When Ba3UTe7 in No. 44 is calculated with r²SCAN+rVV10, the volume is 37.6 Å³ per atom.

We ran HSE12 on SrMg4 in I4/m and found that its volume is 28.3 Å³ per atom. Measurements on SrMg4 (P63/mmc) find a volume of 30.15 Å³/atom (diffraction).

When Ni4Ag5Cu in P4/mmm is calculated with DFT (r2SCAN), the volume is 13.9 Å³ per atom.

We ran r²SCAN+rVV10 on Ni3RuSb3 in Cc and found that its volume is 16.2 Å³ per atom.